According to lab measurements, In2O3 (rhombohedral, R-3c, hexagonal axes, Z = 6) has a volume of the unit cell of 377.1 Å³.
According to lab measurements, NaBe4SbO7 (swedenborgite, P63mc, 26 atoms per cell) has a volume of the unit cell of 223.9 Å³.
In the laboratory, Ba5SiCl6O4 (C2/c, 64 atoms per cell, diffraction) shows a volume of the unit cell of 1586 Å³.
According to lab measurements, C6H11O3N3 (P21, Z = 2, 296 K, diffraction) has a volume of the unit cell of 435.4 Å³.
According to lab measurements, CaFeSbAs2O7 (I41/a, 192 atoms per cell, diffraction) has a volume of the unit cell of 2790 Å³.
In the laboratory, Sr3V2O8 (R-3m, hexagonal axes, Z = 3, diffraction) shows a volume of the unit cell of 550.1 Å³.
According to lab measurements, C7H8N2O4 (P-1, 42 atoms per cell, 294 K, diffraction) has a volume of the unit cell of 419 Å³.
In the laboratory, TbInAg2 (Fm-3m, Z = 4, diffraction) shows a volume of the unit cell of 333.4 Å³.
According to lab measurements, YbIn2Ni (Cmcm, 16 atoms per cell, diffraction) has a volume of the unit cell of 337.3 Å³.
In the laboratory, C8H6FNO (P21, Z = 2, 180 K, diffraction) shows a volume of the unit cell of 345.6 Å³.
According to lab measurements, Ba3ZnNb2O9 (1:2 ordered hexagonal perovskite, P-3m1, Z = 1) has a volume of the unit cell of 205.5 Å³.
In the laboratory, Ca3InAs3 (orthorhombic Ca3InP3 (Ca3AlAs3) type, Pnma, 28 atoms per cell, single crystal, 200 K, Pnma setting, single-crystal X-ray diffraction) shows a volume of the unit cell of 718.7 Å³.
According to lab measurements, ZrO2 (tetragonal, P42/nmc, Z = 2) has a volume of the unit cell of 67.15 Å³.
In the laboratory, LuRh (Pm-3m, 2 atoms per cell, diffraction) shows a volume of the unit cell of 36.99 Å³.
In the laboratory, SiO2 (stishovite, P42/mnm, 6 atoms per cell, 298 K) shows a volume of the unit cell of 46.48 Å³.
In the laboratory, Sm4Ge3S12 (hexagonal axes, rhombohedral, R3c, hexagonal axes, 114 atoms per cell) shows a volume of the unit cell of 2535 Å³.
In the laboratory, InAs (zincblende, F-43m, Z = 4, 298 K) shows a volume of the unit cell of 221.2 Å³.
In the laboratory, MnTe2 (Pa-3, Z = 4, single crystal, single-crystal X-ray diffraction) shows a volume of the unit cell of 335.9 Å³.
According to lab measurements, Cu2HgSnS4 (I-42m, Z = 2, powder XRD) has a volume of the unit cell of 339.4 Å³.
In the laboratory, ZrC (Fm-3m, Z = 4) shows a volume of the unit cell of 103.8 Å³.
In the laboratory, Nb5Si3 (α, tetragonal, Cr5B3 type, I4/mcm, 32 atoms per cell) shows a volume of the unit cell of 513 Å³.
In the laboratory, Tb10B2Br15 (P-1, 27 atoms per cell, diffraction) shows a volume of the unit cell of 764.2 Å³.
In the laboratory, Tl2Ba2Ca2Cu3O10 (2223, tetragonal, I4/mmm, 38 atoms per cell) shows a volume of the unit cell of 528.6 Å³.
In the laboratory, ZrO2 (Fm-3m, Z = 4, diffraction) shows a volume of the unit cell of 131.9 Å³.
According to lab measurements, HoRh (Pm-3m, 2 atoms per cell) has a volume of the unit cell of 38.89 Å³.
According to lab measurements, K2NiF4 (I4/mmm, 14 atoms per cell, diffraction) has a volume of the unit cell of 209.8 Å³.
In the laboratory, H4C6BrClO (I41/a, 208 atoms per cell, 296 K, diffraction) shows a volume of the unit cell of 2816 Å³.
According to lab measurements, YS (NaCl structure, Fm-3m, 8 atoms per cell) has a volume of the unit cell of 166.4 Å³.
In the laboratory, GdMo6Se8 (rhombohedral, R-3, 45 atoms per cell, hexagonal axes) shows a volume of the unit cell of 915.7 Å³.
In the laboratory, Cs2NaAlF6 (R-3m, hexagonal axes, 60 atoms per cell, diffraction) shows a volume of the unit cell of 985.1 Å³.
According to lab measurements, GaNi3 (Pm-3m, Z = 1) has a volume of the unit cell of 45.73 Å³.
In the laboratory, Ba3BAsO3 (P63/mmc, 16 atoms per cell, diffraction) shows a volume of the unit cell of 360.1 Å³.